Calculated properties

ZnAu₂F₈ (No. 14) by r2SCAN -> 44 component of the elastic stiffness tensor in Voigt notation 16.9 GPa, 55 component of the elastic stiffness tensor in Voigt notation 31.5 GPa, 66 component of the elastic stiffness tensor in Voigt notation 8.3 GPa, 15 component of the elastic stiffness tensor in Voigt notation -1.2 GPa, 25 component of the elastic stiffness tensor in Voigt notation -1.5 GPa, 35 component of the elastic stiffness tensor in Voigt notation 7.8 GPa
V₂Mo₂SSe₇ (No. 156) by r2SCAN -> average DOS within approximately ±0.4 eV of the Fermi level 0.147 states/eV per atom, spin polarization P close to the Fermi level -27.93 %, largest local magnetic moment (spin contribution) 1.116 μ_B
CaPu₂F₁₁ (No. 72) by r²SCAN+U -> net spin moment 0.50 μB per atom
K3ZnNp2O9 (P-3m1) by HSE06 -> calculated Eg 2.10 eV
Sc₆SiTe₃Se₂ (No. 12) by r2SCAN -> imaginary part of the dielectric constant due to interband transitions at 3 eV 6.9, imaginary part of the dielectric constant due to interband transitions at 5 eV 8.0
LaPd₄P₂ (No. 136) by r2SCAN -> real part of the dielectric constant at a wavelength of 633 nm -0.60, imaginary dielectric function ε2(633 nm) 14
Cs2CdBr4 (P21/c) by HSE06 -> calculated direct gap Eg^dir 4.60 eV, calculated energy gap including spin-orbit interaction 4.51 eV
BaSrO2 (R-3m) by r2SCAN -> mean atoms-in-molecules (AIM) basin volume for Ba 24.0 Å^3, mean atoms-in-molecules (AIM) basin volume for Sr 17.6 Å^3, mean atoms-in-molecules (AIM) basin volume for O 17.5 Å^3
K₄Nb₆O₁₇ (tetrapotassium hexaniobate) (No. 33), on the r2SCAN structure by HSE06 with spin-orbit coupling -> calculated direct gap Eg^dir 4.32 eV [experiment: band gap = 3.3 eV (approximate value)]
MoPd₄ (No. 166), +0.75% biaxial strain in the (0001) plane by SevenNet-0 (machine-learned potential) -> lowest zone-centre optic mode frequency (negative when imaginary) 51.97 1/cm
CoCu₆Al (No. 123) by r2SCAN -> lattice constant a 3.623 angstrom, c 7.168 angstrom
PtSiBi (No. 166) by r²SCAN+rVV10 -> ρλ along the worst axis 26.4 ×10⁻¹⁶ Ω m²
CO₂ (carbon dioxide) (No. 136), at 2 GPa by HSE06+D3 -> V/N 12.9 Å³ per atom [experiment: CO2 (Pa-3) at ambient pressure: volume = 14.82 Å³/atom (150 K, diffraction)]
P-4m2 InGaAs2(112) [zincblende (110)] on I-42d CdSnP2(110), fit 2 by r²SCAN+rVV10 -> interface separation work (W_sep) 1.55 J m⁻², closest atomic contact across the interface 2.35 angstrom, interface dipole potential step -0.10 eV
PtPb₃Bi (No. 136) by r²SCAN+rVV10 -> L* 85, a* -1, CIELAB b* 3, C*ab 4
CuNiO₂ (No. 12) by GW (G0W0 from r²SCAN) -> spectral weight of the quasiparticle peak at the VBM 0.68, quasiparticle weight at the conduction band minimum 0.64